NaS4I (I41/amd) by PBEsol (remark: without LO-TO splitting) → ω_max(Γ) 631 cm^-1
iron mercury thiocyanate (I-4) by r2SCAN → density ρ 2.85 g/cc, ΔE vs. competing phases 299 meV atom⁻¹, cohesive energy 4.60 eV/atom
Pd2ZnAl (P4/mmm) by r2SCAN → ΔEf -0.74 eV/atom
Al2CoSc (Cmcm) by r2SCAN → density ρ 4.17 g/cc, cohesive energy 4.49 eV/atom, N(EF) 0.68 per eV per atom
B1 zinc selenide by PBEsol (remark: doubtful) → average DOS within approximately ±0.2 eV of the Fermi level 0.285 states/eV per atom
CrB-type niobium monoboride, uniaxially strained by -0.5% along [010] by SevenNet-0 (machine-learned potential) → lowest zone-centre optic mode frequency (negative when imaginary) 131.4 cm^-1
Hg2AgTe2I (Imm2) by r2SCAN+rVV10 → ΔEf -0.19 eV/atom
calcium molybdate (I41/a), constrained to the SrMoO4 lattice by PBEsol → mean nearest-neighbour (NN) spacing 1.915 Å, mean Ca-site bond distance (CN = 8) 2.569 Å
AuKS2 (Pbam), spin-restricted by r2SCAN → G-modulus 12 GPa, Young's modulus 32 GPa
NaPN2 (R-3m) by r2SCAN → density ρ 3.81 g/cc, ΔE vs. competing phases 462 meV atom⁻¹, cohesive energy 3.85 eV/atom
Mn3Ca2O8 (C2/m) by PBE → largest atom-resolved magnetic moment 2.41 Bohr magnetons, saturation magnetisation μ_0M_s 0.00 T, magnetic energy difference ΔE = E_other − EFM (lowest-energy other order) -32 meV per magnetic atom; vs lab value: ordered moment 2.5 μB (for Mn, give or take 0.2, the larger of two Mn sites' moments, at 4 K, by neutron diffraction, on a powder)
(01-12)-oriented SnInF3 surface (R-3), against: Si by band alignment in G0W0 (on r2SCAN's bands) → surface G0W0 ionization potential 6.87 eV, surface EA (G0W0) 2.36 eV, CBO vs Si (G0W0, most stable face) 2.26 eV, hole barrier height from Si (G0W0, most stable facet) 0.93 eV, minimum band offset relative to Si (G0W0) 0.93 eV
Pb4SnSeTeS3 (Imm2) by PET-MAD-S 1.6 (machine-learned potential) (remark: doubtful: the cell and its end members may not have kept one structure) → mixing enthalpy with respect to Imm2 Pb4SnSeTe4 and Imm2 Pb4SnSeS4 26.25 meV atom⁻¹
GaAsTe (P21) by rev-vdW-DF2 → E_exf 20.6 meV/Å^2
Al4TlK3Te8 (Cc) by r2SCAN → ΔEf -0.86 eV/atom
Cu2AgTi (I-4m2), constrained to the TiAgAl2 lattice by PBE → average DOS within approximately ±0.2 eV of the Fermi level 0.948 states/eV per atom, mean Fermi speed 2.392 10⁵ m/s, spin polarization near EF 31.95 %, maximum local spin moment 0.585 Bohr magnetons